{"compound": "monoclinic intermetallic Sc2Pt2Al", "space_group": "C2/c", "method": "DFT-r2SCAN", "real part of the dielectric function at 633 nm": -1.5, "imaginary part of the relative permittivity at 633 nm": 15}
{"compound": "Ru2B3/ZnTe (110)", "method": "DFT-r2SCAN", "interface energy E_int [J m⁻²]": 1.16}
{"compound": "tetragonal Sr2CuO2Cl2", "space_group": "I4/mmm", "method": "BLYP", "calculated VBM–CBM gap [eV]": 0.00, "experimental value": "optical gap 2.0 eV (roughly, at the peak of the charge-transfer exciton, at an unstated temperature, from the optical absorption spectrum)"}
{"compound": "monoclinic hafnium tungsten molybdenum silicide HfW2MoSi4", "space_group": "Pm", "method": "PBEsol+DMFT", "max. long-lived d moment (PM state) [Bohr magnetons]": 0.145, "maximum equal-time d-shell moment [Bohr magnetons]": 1.738, "quasiparticle mass enhancement factor m*/mb": 1.047}
{"compound": "Ba3NiO4", "space_group": "R-3c", "method": "DFT-r2SCAN", "highest spin magnetic moment among all atomic sites [Bohr magnetons]": 1.304}
{"compound": "VWTiRu", "space_group": "F-43m", "method": "DFT-r2SCAN", "remark": "without LO-TO splitting", "highest optical phonon frequency at Γ [cm⁻¹]": 304}
{"compound": "tetragonal ordered Sn0.5Ge0.25Si0.25", "space_group": "P-4m2", "method": "DFT-r2SCAN", "formation energy [eV atom⁻¹]": 0.10}
{"compound": "Mg6GeO8", "space_group": "Fm-3m", "system": "+1.6% biaxial strain in the (001) plane", "method": "DFT-r2SCAN", "remark": "doubtful", "directionally averaged hole effective mass (harmonic mean) [m0]": 1.281}
{"compound": "orthorhombic titanium nitride Ti3N2", "space_group": "Immm", "method": "DFT-r2SCAN", "mean atomic volume [Å³ per atom]": 11.3}
{"compound": "orthorhombic B", "space_group": "Pnnm", "system": "point defect B_i, growth conditions giving the lowest defect formation energy", "method": "r2SCAN with HSE06 band edges", "remark": "further charges may be stable", "formation energy (EF = Eg/2) [eV]": 3.70}
{"compound": "monoclinic SnS2O6F2", "space_group": "P21/c", "method": "r2SCAN+rVV10", "phonon free energy at 50 K [meV atom⁻¹]": 86, "phonon free energy at 100 K [meV atom⁻¹]": 83, "phonon free energy at 200 K [meV atom⁻¹]": 70, "phonon free energy at 298 K [meV atom⁻¹]": 49, "phonon free energy at 600 K [meV atom⁻¹]": -45, "phonon free energy at 1000 K [meV atom⁻¹]": -222}
{"compound": "Y2LuAlO6", "space_group": "R-3", "method": "PET-OMat-S (machine-learned potential)", "mean atomic volume [Å³ per atom]": 12.3}